akimotoite (MgO$_3$Si), pressurized to 3 GPa by DFT (PBEsol) -> softest optical mode frequency at q = 0 (negative if unstable) 290.6 cm^-1, α$_V$/3 (300 K) 5.989 ppm/K, linear thermal expansion coefficient perpendicular to the c axis at room temperature 5.192 ppm/K, linear expansion coefficient α$_{∥c}$ at room temperature 7.582 ppm/K, Grüneisen constant γ at room temperature 1.275, heat capacity at room temperature under constant pressure 79.35 J/(mol K) [experimental value: MgO3Si (R-3) at ambient pressure: linear thermal expansion coefficient 8.13 10⁻⁶/K (298 to 876 K, X-ray cell volumes), heat capacity 77 J/(mol K) (300 K, smoothed fit to three published calorimetric data sets); MgO3Si (enstatite, Pbca) at ambient pressure: Grüneisen parameter 1.23 (300 K); MgO3Si (ilmenite, R-3) at ambient pressure: linear thermal expansion coefficient 10 10⁻⁶/K (along c, 298 to 876 K)]
diamond-cubic Ge (space group Fd$\bar{3}$m, no. 227), pressurized to 1.5 GPa by DFT (PBEsol) -> α$_V$/3 (300 K) 5.347 ppm/K, Grüneisen constant γ at room temperature 0.698, heat capacity at room temperature under constant pressure 23.13 J/(mol K), 298.15 K entropy 32.03 J/(mol K) [experimental value: Ge (Fd-3m) at ambient pressure: Grüneisen parameter 0.77 (298 K, heat capacity taken from Debye model, expansion and bulk modulus), heat capacity 23.38 J/(mol K) (298 K); Ge (cubic, Fd-3m) at ambient pressure: standard entropy 31 J/(mol K); Ge (diamond cubic, Fd-3m) at ambient pressure: linear thermal expansion coefficient 5.75 10⁻⁶/K (298 K)]
A15 W3Si (space group Pm-3n) by DFT (PBEsol) -> softest optical mode frequency at q = 0 (negative if unstable) 108.8 cm^-1, α$_V$/3 (300 K) 5.673 ppm/K, Grüneisen constant γ at room temperature 1.942, heat capacity at room temperature under constant pressure 93.96 J/(mol K), 298.15 K entropy 121.44 J/(mol K)
IrSiSr (space group P2$_1$3, no. 198) by r²SCAN, harmonic, at constant volume -> harmonic phonon specific heat C$_{ph}$ at 298 K using the r2SCAN functional 69.6 J/(mol K)
IrY$_3$ (space group Pnma, no. 62) by PBEsol, quasi-harmonic to first order, at constant pressure, with the electrons' part, if any -> PBEsol specific heat at constant pressure at room temperature 101.2 J/(mol K)
α-LiAlO2 (space group R-3m) by DFT (PBEsol) -> softest optical mode frequency at q = 0 (negative if unstable) 256.7 cm^-1, α$_V$/3 (300 K) 12.03 ppm/K, linear thermal expansion coefficient perpendicular to the c axis at room temperature 9.510 ppm/K, linear expansion coefficient α$_{∥c}$ at room temperature 17.07 ppm/K, Grüneisen constant γ at room temperature 1.471, heat capacity at room temperature under constant pressure 69.40 J/(mol K) [experimental value: heat capacity 67.83 J/(mol K) (α, 298.15 K); LiAlO2 (phase not stated): linear thermal expansion coefficient 12.4 10⁻⁶/K (298 to 1273 K), linear thermal expansion coefficient 12.42 10⁻⁶/K (298 to 1273 K); LiAlO2 (γ, P41212): linear thermal expansion coefficient 15 10⁻⁶/K (single crystal, along c)]
CaF$_2$ (space group Fm$\bar{3}$m, no. 225) by DFT (LDA) -> softest optical mode frequency at q = 0 (negative if unstable) 279.1 cm^-1, α$_V$/3 (300 K) 15.84 ppm/K, Grüneisen constant γ at room temperature 1.707, heat capacity at room temperature under constant pressure 66.12 J/(mol K), 298.15 K entropy 64.89 J/(mol K) [experimental value: linear thermal expansion coefficient 19.5 10⁻⁶/K (293 K), Grüneisen parameter 1.7 (fluorite), heat capacity 67.03 J/(mol K), standard entropy 68.5 J/(mol K) (298 K)]
beta-Cu$_4$Ti by PET-MAD, by thermodynamic integration -> melting temperature T$_m$ calculated with a foundation potential 1231 K, heat of fusion by a universal potential 64.5 kJ/mol, volume change on fusion calculated with a universal interatomic potential 4.0 % [experimental value: melting point 885 °C (β, incongruent, peritectic)]
CsMgTe$_3$Y (space group Cmcm, no. 63), element: Cs by PBEsol, harmonic, at constant volume -> PBEsol harmonic phonon heat capacity C$_V$ at 298 K 144.6 J/(mol K)
Au$_4$BaCs (space group P6/mmm, no. 191), element: Au by a learned potential, harmonic, at constant volume, on a structure that the potential relaxed and DFT didn't -> MLIP harmonic C$_V$(298 K) 148.2 J/(mol K)
Ga4Sb3P (space group P-43m) by DFT (PBEsol) -> α$_V$/3 (300 K) 6.061 ppm/K, Grüneisen constant γ at room temperature 0.704, heat capacity at room temperature under constant pressure 188.32 J/(mol K), 298.15 K entropy 288.80 J/(mol K)
B1 SbY by DFT (PBEsol) -> α$_V$/3 (300 K) 10.79 ppm/K, Grüneisen constant γ at room temperature 1.503, heat capacity at room temperature under constant pressure 49.20 J/(mol K), 298.15 K entropy 77.90 J/(mol K)
BeCu (space group R-3m) by PET-OMAD-S (machine-learned potential) -> α$_V$/3 (300 K) 14.76 ppm/K, Grüneisen constant γ at room temperature 1.677, heat capacity at room temperature under constant pressure 42.28 J/(mol K), 298.15 K entropy 46.00 J/(mol K)
AgLi (space group R$\bar{3}$m, no. 166) by PET-OMAD-S (machine-learned potential) -> α$_V$/3 (300 K) 34.27 ppm/K, Grüneisen constant γ at room temperature 2.004, heat capacity at room temperature under constant pressure 47.20 J/(mol K), 298.15 K entropy 67.66 J/(mol K)
AlBaGeH (space group P3m1, no. 156) by PET-OMAD-S (machine-learned potential) -> softest optical mode frequency at q = 0 (negative if unstable) 103.5 cm^-1, α$_V$/3 (300 K) 15.46 ppm/K, linear thermal expansion coefficient perpendicular to the c axis at room temperature 8.979 ppm/K, linear expansion coefficient α$_{∥c}$ at room temperature 28.41 ppm/K, Grüneisen constant γ at room temperature 1.349, heat capacity at room temperature under constant pressure 77.60 J/(mol K)
rock-salt SnSe (space group Fm-3m) by PET-OMAD-S (machine-learned potential) -> α$_V$/3 (300 K) 20.58 ppm/K, Grüneisen constant γ at room temperature 2.170, heat capacity at room temperature under constant pressure 51.02 J/(mol K), 298.15 K entropy 95.92 J/(mol K) [experimental value: SnSe (Pnma): heat capacity 47.44 J/(mol K) (polycrystal, 295 K, differential scanning calorimetry), standard entropy 89.5 J/(mol K) (298.15 K)]